vdW-DF-C09 gives rhombohedral Sc4Ir2Mg in No. 166 a density of states within about 0.2 eV of the Fermi energy of 0.868 states/eV per atom.

HSE predicts that the (010) orthorhombic Zr2Ru3PdSi3 surface in No. 38 (5.4 Å film) has a density of states within about 0.2 eV of the Fermi energy of 0.576 states/eV per atom.

MS-B86bl predicts that trigonal MgYSiGe2 in No. 156 (on the lattice of MgYGaGe2) has a density of states within about 0.2 eV of the Fermi energy of 0.443 states/eV per atom.

r²SCAN predicts that hexagonal Zr5Ta in No. 189 has a density of states within about 0.2 eV of the Fermi energy of 1.206 states/eV per atom.

LDA gives MgRh2B2 in I4/mmm a density of states within about 0.2 eV of the Fermi energy of 0.141 states/eV per atom.

LDA predicts that the (110) tetragonal Au3Ag2 surface in No. 83 (13.5 Å film) has a density of states within about 0.2 eV of the Fermi energy of 0.302 states/eV per atom.

HSE predicts that L12 CrPt3 (+2.25% biaxial strain in the (110) plane, other dimensions held) has a density of states within about 0.2 eV of the Fermi energy of 0.648 states/eV per atom, a DOS spin polarization near EF of 22.56 %, a maximum local spin moment of 3.476 Bohr magnetons, a strain-induced change in total energy of -5.052 meV per atom and an average in-plane stress (tensile positive) of 8.625 GPa. In experiments on unstrained CrPt3 (Pm-3m), the ordered moment is 2.88 μB (for Cr, polarized neutron diffraction).

HSE gives tetragonal Co2HfSi2 in No. 139 (+0.75% biaxial strain in the (100) plane) a density of states within about 0.2 eV of the Fermi energy of 0.287 states/eV per atom, a strain-induced change in total energy of 1.687 meV per atom and an average in-plane stress (tensile positive) of 2.861 GPa.